DFT results

Formula, Space group, System, measured, Method, Result
Ta4GeP, P4/mcc, -, -, r²SCAN, crystal density 14.25 g/cm³; formation energy with respect to competing phases 87 meV per atom; E_coh 7.04 eV/atom; total DOS at the Fermi energy 0.52 per eV per atom
CaCrO4 (calcium chromate), I41/amd, -, "formation enthalpy -1379.1 kJ/mol (single crystal, 298 K)", GGA-PBE, formation energy from the elements -2.4 eV/atom
RbPbSb, Imm2, -, -, HSE, computed bandgap energy 0.7 eV
LuCr2VS6, R-3, -, -, r2SCAN+rVV10, magnetization M 0.8 μB/atom
ScAlN2, P3m1, -, -, GGA-PBEsol, crystal density 3.382 g/cm³; average nearest-neighbor distance 1.952 Å; lattice parameter a 3.305 Å; cell parameter along the c axis 10.38 Å; mean distance d_avg of the 4 nearest atoms from the Sc site 2.051 Å
PbFe2O4, P63, -, -, r2SCAN+U, formation energy from the elements -1.5 eV/atom
MgZn3Se4, Cm, -, -, GGA-PBEsol, crystal density 4.772 g/cm³; average nearest-neighbor distance 2.455 Å; lattice parameter a 14.96 Å; cell parameter along the b axis 4.032 Å; cell parameter along the c axis 6.991 Å; conventional unit-cell parameter β 117.8 deg
AgAuZn2, Fm-3m, -, -, GGA-PBE, crystal density 11.23 g/cm³; formation energy with respect to competing phases -13 meV per atom; E_coh 2.10 eV/atom; total DOS at the Fermi energy 0.25 per eV per atom
AlBN2, P-4m2, ε_biax = -2% in the (110) plane, -, HSE06@PBE, computed minimum direct band gap 4.273 eV
rutile tin dioxide, P42/mnm, ε_biax = +4.5% in the (001) plane, unstrained SnO2 (P42/mnm): volume 11.91 Å³/atom (diffraction), PET-OMat-S (machine-learned potential), cell volume per atom 13 Å³ per atom
α-sodium manganese dioxide, -, -, "NaMnO2 (β, Pmmn): density 4.2 g/cm³", GGA-PBE, crystal density 4.05 g/cm³; E_coh 4.53 eV/atom
alpha-tin, Fd-3m, ε_biax = +2.4% in the (111) plane, "unstrained Sn (grey tin (cubic), Fd-3m): density 5.81 g/cm³ (293 K, X-ray lattice constants); unstrained Sn (α, Fd-3m): a = 6.46 Å", GGA-PBEsol, lattice parameter a 6.613 Å; crystal density 5.459 g/cm³; average nearest-neighbor distance 2.843 Å; shortest bond length from Sn to its first coordination sphere 2.843 Å; d_max from Sn to its first coordination shell 2.871 Å; out-of-plane strain normal to (111) -1.536 %
TiMoN, P3m1, -, -, r²SCAN, electrical resistivity at 300 K 20 μΩ·cm
LaBe2N2, I4/mcm, -, -, r²SCAN, computed bandgap energy 0.0 eV
Pr2MgAu5Zn2, R-3m, -, -, "a learned potential, quasi-harmonic to first order, on a structure that the potential relaxed and DFT didn't", coefficient of linear thermal expansion parallel to c at 300 K (machine learning force field) 15.2 10⁻⁶/K
U5C2PS2, R-3m, -, -, r²SCAN, cell volume per atom 20 Å³ per atom